First-principles data

Formula & Symmetry & measured & Functional & Net magnetic moment [μB/atom] \\
\hline
C12H8Cl2N4Ni & P21/c & - & r²SCAN+rVV10 & 0.07 \\
gadolinium orthoborate & R-3c & GdBO3 (C2/c): saturation moment per atom = 1.32 μB (powder, 2 K, magnetisation saturated in 9 T) & r²SCAN & 0.00 \\
rubidium chromium tin selenide Rb$_2$Cr$_2$SnSe$_6$ & C2/m & - & r²SCAN+rVV10 & 0.00 \\
SnP$_2$Se$_6$ & R3 & - & optB86b-vdW & 0.00 \\